First-principles data

Na₂LiNiH₆ (Fm3̄m) / r²SCAN / electronic DOS in a window of about ±0.2 eV centered on the Fermi energy 0.240 states/eV per atom / Hill-averaged shear modulus GH 32.25 GPa / polycrystalline Young's modulus (Hill) 76.59 GPa / single-crystal elastic constant C11 83.27 GPa / single-crystal elastic constant C12 19.62 GPa / single-crystal elastic constant C44 32.54 GPa
Sc₅Zr₃N₈ (R3̄m) / r²SCAN / real part of the dielectric function at 633 nm -1.6 / imaginary dielectric function ε2(633 nm) 0.70
Nb₂WB₂ (P4/mbm) / r²SCAN / ħω_p 3.49 eV / Fermi velocity vF (rms) 4.83 ×10⁵ m/s / ρλ 20.8 ×10⁻¹⁶ Ω m² / plasma frequency along the direction where it is lowest 3.20 eV / ωp,max 4.01 eV / figure of merit ρλ along the optimal transport axis 15.1 ×10⁻¹⁶ Ω m²
K₂GeF₆ (potassium hexafluorogermanate) (P3̄m1), V_K / r2SCAN with HSE06 band edges (remark: further charges may be stable) / unpaired-spin count for q = 0 1 / unpaired-spin count for q = -1 0.00
Ba3CdRe2O9 (P-3m1) / r2SCAN shifted to the HSE06 gap / absorption threshold for vertical transitions at α = 10 μm⁻¹ 1.58 eV / theoretical maximum power conversion efficiency of a 0.5 μm thick solar cell from direct absorption 30.2 %
SrO (strontium oxide) (Pm3̄m) / PBE0 / theoretical minimum vertical gap between the valence and conduction bands 5.12 eV / theoretical Eg^SOC 5.07 eV / ρ_calc 5.78 g/cc / energy relative to competing phases 406 meV atom⁻¹; vs experiment: SrO (Fm-3m): band gap 5.7 eV; SrO (NaCl structure, Fm-3m): smallest direct gap 5.79 eV (2 K, at X); SrO (cubic, Fm-3m): density 5.1 g/cm³ (298 K)
V₃SCl₇ (Cm) / HSE06 / theoretical electronic band gap 2.50 eV
tetragonal HfO₂(001)/rhombohedral IrF₃(101̄4) stack / r2SCAN+rVV10 / work of interfacial separation 2.50 J m⁻² / smallest cross-interface atomic separation 2.00 Å / interface dipole -0.84 eV
Hf₄Ir₂Cu₃ (P3̄m1) / r²SCAN / real part of the dielectric function at 633 nm -4.0 / imaginary dielectric function ε2(633 nm) 18
Gd2GaGe (Amm2) / r²SCAN / real part of the dielectric function at 633 nm 9.5 / imaginary dielectric function ε2(633 nm) 16
MnCo3Al2 (P-3m1), -1.5% uniaxial strain along [0001] / PBEsol+DMFT / largest long-lived d-shell local moment in the paramagnetic state 3.198 Bohr magnetons / maximum equal-time d-shell moment 3.428 Bohr magnetons
Cs₆ICl₅ (C2/m) / r2SCAN+rVV10 / electron effective mass at 3° from the normal to the ab plane 0.42 m_0 / electron mass transverse to that direction 0.41 m_0
Ti8IrAl2 (Immm) / r²SCAN / DOS at EF with SOC 0.78 per eV per atom / atomisation energy per atom including spin-orbit effects 4.97 eV atom⁻¹
Mo(110) on top of Li₃PO₄(110) (lithiophosphate structure) / r2SCAN+rVV10 (remark: this method failed a lab check: a work of adhesion's change between two substrates) / work of separation (WoS) 0.58 J m⁻² / work of adhesion Wad (at most 2γ_metal) 0.58 J m⁻² / contact angle θ 146 °
tetragonal perovskite SRO (I4/mcm), uniaxially strained by +1% along [001] / r2SCAN+SOC / electronic DOS in a window of about ±0.2 eV centered on the Fermi energy 0.256 states/eV per atom / largest atomic spin magnetic moment 1.425 Bohr magnetons / maximum absolute local orbital moment 0.031 Bohr magnetons; vs experiment: unstrained SrRuO3 (Pnma): ordered moment 1.4 μB (for Ru, neutron powder diffraction)
KNaSmTaO₅ (P4/nmm) / r²SCAN / electronic dielectric constant 3.26 / ionic dielectric constant 9.13 / n 1.81 / birefringence δ 0.051 / reflectivity below the band gap 0.083 / electronic contribution to the polarizability 13.7 Å³ per formula unit
LuSBr (Pmmn), holes / r2SCAN + SOC / S (600 K, doping 1e+18 cm⁻³) 605 μV K⁻¹ / S (600 K, doping 1e+19 cm⁻³) 409 μV K⁻¹ / S (600 K, doping 1e+20 cm⁻³) 227 μV K⁻¹ / S (600 K, doping 1e+21 cm⁻³) 98 μV K⁻¹
Fe2Ni5Pt4 (C2/m) / r²SCAN (remark: metallic, and in good metals electrons carry most of the heat) / Pugh ratio (K/G) 2.70 / compressional wave velocity 4.86 km s⁻¹ / transverse acoustic velocity 2.42 km s⁻¹ / vm 2.72 km s⁻¹ / Debye temperature 346 K / minimum lattice thermal conductivity κ_min 0.99 W/m·K
HfTi₅O₆ (P6̄) / r2SCAN+U, with independent particles / film k at 365 nm 2.55 / thin-film refractive index (n) at λ = 365 nm 1.81
Ba2YZrO6 (C2/m), +1.5% biaxial strain in the (010) plane / MACE-MPA-0 (machine-learned potential) / V/N 16.7 Å3/atom
Al2SiO4F2 (Pnma), neutral F vacancy, F-rich / r²SCAN / ΔEf 6.98 eV
Ca₂MgWO₆ (calcium magnesium tungstate) (C2/m) / r²SCAN / electron effective mass along the b axis 0.91 m_0 / electron effective mass along [001] 1.7 m_0 / electron effective mass perpendicular to the bc plane 44 m_0
Rb₂MgGeBr₆ (Fm3̄m) / HSE06 / theoretical electronic band gap 3.12 eV
ThScZn2Ga2 (P-3m1) / r²SCAN / V/N 19.4 Å3/atom